Task: estimate the a learned potential, quasi-harmonic to first order, at constant pressure, on a structure that the potential relaxed and DFT didn't result for orthorhombic Ga3GdNiZn (space group No. 63).
Answer: molar heat capacity C_p at 300 K using a machine-learning force field 146.4 J/(mol K)

Q: What does PBEsol+DMFT at 600 K with a fixed double counting give for orthorhombic NSbTi3 (space group No. 63)?
A: The magnetic-ion PDOS normalized to the total DOS at the poorer DMFT gap edge (0 when the gap is absent or determined by a wide band) is 0.0 % and the electronic heat capacity coefficient by DMFT is 12.5 mJ/(mol K²).

Q: What does self-consistent phonons (a learned potential corrected by r²SCAN+rVV10, on DFT's structure as the potential relaxed it when warm) give for KRhTe2 (space group R-3m) (temperature: 300)?
A: The vibrational contribution to the free energy at 300 K by SCPH with an interatomic potential corrected to the r2SCAN level is -40.5 meV/atom, the vibrational entropy at 300 K from SCPH with an r2SCAN-corrected machine-learning potential is 154.8 J/(mol K) and the onset temperature of phonon stability (SCPH, ML potential corrected to r²SCAN) is 0.0 K.

In experiments on Cu2Se (α), the heat capacity is 20.85 cal/(mol K) (273 to 383 K).
Q: What does a learned potential, quasi-harmonic to first order, at constant pressure, on a structure that the potential relaxed and DFT didn't give for tetragonal Cu2Se (space group No. 96)?
A: The molar heat capacity C_p at 300 K using a machine-learning force field is 75.3 J/(mol K).

Experimentally, ZnTe (F-43m) has a linear thermal expansion coefficient of 8.4 10⁻⁶/K (zincblende, 300 K), a Grüneisen parameter of 0.07 (zincblende, low-temperature limit, from thermal expansion), a heat capacity of 51 J/(mol K) (sphalerite, 298 K) and a standard entropy of 77.8 J/(mol K) (zincblende, 298 K).
Task: estimate the PET-OMAD-S (machine-learned potential) result for ZnTe (space group F-43m).
Answer: average linear CTE at 300 K 8.095 10⁻⁶/K, overall Grueneisen parameter (T = 300 K) 0.837, C_p(300 K) 48.34 J/(mol K) and entropy S at T = 298.15 K 81.82 J/(mol K)

Q: What does PET-OMAD-S (machine-learned potential) give for trigonal As2Cd2Sr (space group No. 164)?
A: The entropy S at T = 298.15 K is 209.95 J/(mol K).

Task: estimate the PBEsol, quasi-harmonic to first order, at constant pressure, with the electrons' part, if any result for Cu2ZnGa (space group P-3m1).
Answer: C_p at 300 K (PBEsol) 98.4 J/(mol K)

Q: What does PET-OMAD-S (machine-learned potential) give for tetragonal PTa (space group No. 109)?
A: The average linear CTE at 300 K is 5.881 10⁻⁶/K, the overall Grueneisen parameter (T = 300 K) is 1.517, the C_p(300 K) is 43.66 J/(mol K) and the entropy S at T = 298.15 K is 50.32 J/(mol K).

Q: What does a learned potential, harmonic, on a structure that the potential relaxed and DFT didn't give for tetragonal CoNiSe2Tl (space group No. 119)?
A: The edge ratio ν_high/ν_low of the lowest-lying vibrational band gap predicted by an ML potential (1 for a gapless spectrum) is 1.07, the zero-point energy from a machine-learned potential is 24.7 meV/atom and the vibrational entropy at 298 K from a machine-learning potential is 208.5 J/(mol K).

Task: estimate the PBEsol result for B2 RhY.
Answer: average linear CTE at 300 K 9.479 10⁻⁶/K, overall Grueneisen parameter (T = 300 K) 1.652, C_p(300 K) 49.52 J/(mol K) and entropy S at T = 298.15 K 78.04 J/(mol K)

Task: estimate the r²SCAN, harmonic, at constant volume result for hexagonal BaO6Pa2 (space group No. 194).
Answer: molar heat capacity at constant volume at 298 K (harmonic, r²SCAN) 183.6 J/(mol K)

When CHf (Fm-3m) at ambient pressure is measured, the heat capacity is 36.2 J/(mol K) (ceramic). When CHf (cubic, Fm-3m) at ambient pressure is measured, the standard entropy is 39.5 J/(mol K) (298 K). When CHf (rock salt, Fm-3m) at ambient pressure is measured, the linear thermal expansion coefficient is 6.3 10⁻⁶/K.
Task: estimate the PET-OMAD-S (machine-learned potential) result for rock salt CHf (under an applied pressure of 8 GPa).
Answer: average linear CTE at 300 K 5.190 10⁻⁶/K, overall Grueneisen parameter (T = 300 K) 1.574, C_p(300 K) 37.86 J/(mol K) and entropy S at T = 298.15 K 40.00 J/(mol K)

Q: What does PBEsol, harmonic give for tetragonal Be3Pt4 (space group No. 123)?
A: The edge ratio ν_high/ν_low of the lowest-frequency vibrational band gap calculated with PBEsol (1 if no gap opens) is 2.04, the harmonic ZPVE at the GGA-PBEsol level is 48.5 meV/atom and the PBEsol vibrational entropy S_vib at 298 K is 187.6 J/(mol K).

Task: estimate the PET-OMAD-S (machine-learned potential) result for rhombohedral AlRh (space group No. 166).
Answer: average linear CTE at 300 K 9.530 10⁻⁶/K, overall Grueneisen parameter (T = 300 K) 1.921, C_p(300 K) 45.40 J/(mol K) and entropy S at T = 298.15 K 51.30 J/(mol K)

Measurements on BeTe (F-43m) find a linear thermal expansion coefficient of 7.66 10⁻⁶/K (zinc blende, 300 K).
Q: What does PET-OMAD-S (machine-learned potential) give for B3 BeTe?
A: The average linear CTE at 300 K is 6.991 10⁻⁶/K, the overall Grueneisen parameter (T = 300 K) is 0.795, the C_p(300 K) is 41.26 J/(mol K) and the entropy S at T = 298.15 K is 53.14 J/(mol K).

As measured, F2HK (I4/mcm) at ambient pressure has a heat capacity of 76.86 J/(mol K) (298 K) and a standard entropy of 104.3 J/(mol K) (298 K).
Task: estimate the PET-OMAD-S (machine-learned potential) result for alpha-F2HK (space group No. 140) (under an applied pressure of 4 GPa).
Answer: frequency of the lowest Γ-point optical mode (negative values denote imaginary frequencies) 86.20 cm-1, average linear CTE at 300 K 29.50 10⁻⁶/K, overall Grueneisen parameter (T = 300 K) 1.817, C_p(300 K) 72.28 J/(mol K) and entropy S at T = 298.15 K 91.92 J/(mol K)

Measurements on C2HfTa (alloy, Fm-3m) find a linear thermal expansion coefficient of 7.41 10⁻⁶/K (95.7% dense, 298 to 2273 K).
Q: What does PBEsol give for tetragonal C2HfTa (space group No. 123)?
A: The average linear CTE at 300 K is 5.365 10⁻⁶/K, the overall Grueneisen parameter (T = 300 K) is 1.799, the C_p(300 K) is 75.20 J/(mol K) and the entropy S at T = 298.15 K is 79.28 J/(mol K).

Task: estimate the a learned potential, harmonic, at constant volume, on a structure that the potential relaxed and DFT didn't result for V3As4O15 (space group Cm).
Answer: lattice specific heat C_v at 298 K (harmonic phonons, ML potential) 381 J/(mol K)

Q: What does PBEsol, harmonic, at constant volume give for orthorhombic FLuTe (space group No. 62)?
A: The constant-volume heat capacity at 298 K (PBEsol, harmonic approximation) is 69.9 J/(mol K).

Q: What does PBEsol give for cubic LuRu2Ti (space group No. 225)?
A: The average linear CTE at 300 K is 8.430 10⁻⁶/K, the overall Grueneisen parameter (T = 300 K) is 1.841, the C_p(300 K) is 97.12 J/(mol K) and the entropy S at T = 298.15 K is 132.52 J/(mol K).

Task: estimate the PBEsol result for B11 AgTi (space group No. 129).
Answer: frequency of the lowest Γ-point optical mode (negative values denote imaginary frequencies) 97.55 cm-1, average linear CTE at 300 K 11.30 10⁻⁶/K, overall Grueneisen parameter (T = 300 K) 1.742, C_p(300 K) 48.44 J/(mol K) and entropy S at T = 298.15 K 67.82 J/(mol K)

Q: What does PBEsol, quasi-harmonic to first order, at constant pressure, with the electrons' part, if any give for orthorhombic B4LuNi (space group No. 65)?
A: The C_p at 300 K (PBEsol) is 102.6 J/(mol K).

Task: estimate the PBEsol, harmonic, at constant volume result for tetragonal NOP (space group No. 119).
Answer: constant-volume heat capacity at 298 K (PBEsol, harmonic approximation) 42.3 J/(mol K)

Experimentally, CaTe (Fm-3m) has a standard entropy of 80.8 J/(mol K) (B1, 298.15 K).
Task: estimate the PBEsol result for NaCl-type CaTe.
Answer: average linear CTE at 300 K 15.58 10⁻⁶/K, overall Grueneisen parameter (T = 300 K) 1.479, C_p(300 K) 49.22 J/(mol K) and entropy S at T = 298.15 K 80.98 J/(mol K)

Task: estimate the PET-OMAD-S (machine-learned potential) result for cubic F3HNa4 (space group No. 221).
Answer: average linear CTE at 300 K 40.07 10⁻⁶/K, overall Grueneisen parameter (T = 300 K) 1.695, C_p(300 K) 178.80 J/(mol K) and entropy S at T = 298.15 K 194.48 J/(mol K)

Task: estimate the PBEsol, quasi-harmonic to first order, at constant pressure, with the electrons' part, if any result for tetragonal As2NdNi2 (space group No. 129).
Answer: C_p at 300 K (PBEsol) 122.0 J/(mol K)

Task: estimate the PET-OMAD-S (machine-learned potential) result for ZrIr2Zn (space group Fm-3m).
Answer: frequency of the lowest Γ-point optical mode (negative values denote imaginary frequencies) 147.7 cm-1, average linear CTE at 300 K 8.179 10⁻⁶/K, overall Grueneisen parameter (T = 300 K) 2.027, C_p(300 K) 96.36 J/(mol K) and entropy S at T = 298.15 K 139.00 J/(mol K)

Measurements on LuPO4 (I41/amd) find a heat capacity of 99.72 J/(mol K) (298.15 K, fit to adiabatic and drop calorimetry).
Q: What does PBEsol, quasi-harmonic to first order, at constant pressure give for LuPO4 (space group I41/a)?
A: The C_p at 300 K (PBEsol) is 101.4 J/(mol K).

Experiment gives HfN (Fm-3m) a linear thermal expansion coefficient of 6.9 10⁻⁶/K (cubic B1, 273 to 1273 K), a heat capacity of 40.4 J/(mol K) and a standard entropy of 45.2 J/(mol K) (cubic, 298 K).
Q: What does PBEsol give for rock salt HfN?
A: The average linear CTE at 300 K is 6.078 10⁻⁶/K, the overall Grueneisen parameter (T = 300 K) is 1.839, the C_p(300 K) is 40.02 J/(mol K) and the entropy S at T = 298.15 K is 44.14 J/(mol K).

Task: estimate the PBEsol result for cubic La4PTe3 (space group No. 221).
Answer: average linear CTE at 300 K 12.14 10⁻⁶/K, overall Grueneisen parameter (T = 300 K) 1.843, C_p(300 K) 200.88 J/(mol K) and entropy S at T = 298.15 K 339.60 J/(mol K)

Q: What does PBEsol, harmonic, at constant volume give for rhombohedral LaO2Tl (space group No. 166)?
A: The constant-volume heat capacity at 298 K (PBEsol, harmonic approximation) is 89.6 J/(mol K).

Q: What does PET-MAD, by thermodynamic integration give for hexagonal Sb3SiZr5 (space group No. 193)?
A: The uMLIP-predicted melting point is 2110 K, the melting enthalpy ΔH_m from a foundation-model potential is 294.3 kJ/mol and the volume change on fusion calculated with a universal interatomic potential is 10.6 %.